r2SCAN meta-GGA predicts that the Hf-Zn compound Hf$_4$Zn in I4/mmm has a volume-normalized absorption cross section of a small nanosphere in water (400–700 nm) of 16 μm²/μm³ and a volume-normalized absorption cross section of a small nanosphere in water (700–1350 nm) of 5.5 μm²/μm³.

r2SCAN meta-GGA predicts that Zr5SbAs2 in I4/mcm has a mean atomic volume of 20.4 A^3/atom.

Measurements on CuInTe2 (I-42d) find a thermal conductivity of 6.2 W/(m K) (295 K). r2SCAN+rVV10 gives chalcopyrite CuInTe$_2$ (300 K) a κ$_{ph}$ of 7.9 W/(m K), a κ$_L$ (isotopically pure) of 8.0 W/(m K), a lattice thermal conductivity κ$_L$ for 100 nm grains of 3.7 W/(m K), a phonon thermal diffusivity of 5.9 mm²/s, a volumetric heat capacity at constant volume of 1.35 MJ/(m³ K) and a heat-capacity-weighted anharmonic phonon linewidth as a percentage of frequency of 1.4.

r2SCAN+rVV10 gives the Ba-Sr-Bi compound Ba$_2$SrBi$_2$ in P$\bar{3}$m1 (300 K) a κ$_{ph}$ of 0.91 W/(m K), a κ$_L$ (isotopically pure) of 0.92 W/(m K), a lattice thermal conductivity κ$_L$ for 100 nm grains of 0.67 W/(m K), a phonon thermal diffusivity of 0.98 mm²/s, a volumetric heat capacity at constant volume of 0.93 MJ/(m³ K) and a heat-capacity-weighted anharmonic phonon linewidth as a percentage of frequency of 3.2.

r2SCAN meta-GGA predicts that Cr$_3$Mo$_3$N$_5$ (chromium molybdenum nitride) in Cm has a modulus of rigidity of 145 GPa and a Young modulus of 375 GPa.

r2SCAN+rVV10 predicts that PtTe$_2$ monolayer on an In(001) electrode has an unrelaxed separation energy per unit area of 0.518 J/m², an interfacial separation d$_{int}$ of 3.01 Å, a contact work function of 4.11 eV and a vacuum level with the sheet relative to that without it of 0.408 eV.

vdW-DF3-opt1 gives Sc3Pd2Ga in P4/mmm a mean atomic volume of 17.7 A^3/atom.

r2SCAN shifted to the HSE06 gap predicts that Na$_2$PaNpN$_4$ (sodium protactinium neptunium nitride) in P2/m has a long-wavelength refractive index of 2.48, a high-frequency dielectric constant of 6.14, a real part of the complex refractive index at 589 nm of 2.71, a birefringence in the long-wavelength limit of 0.586, an optical anisotropy Δn (589 nm) of 0.784 and a threshold energy for direct absorption of 1 per micrometer of 2.52 eV.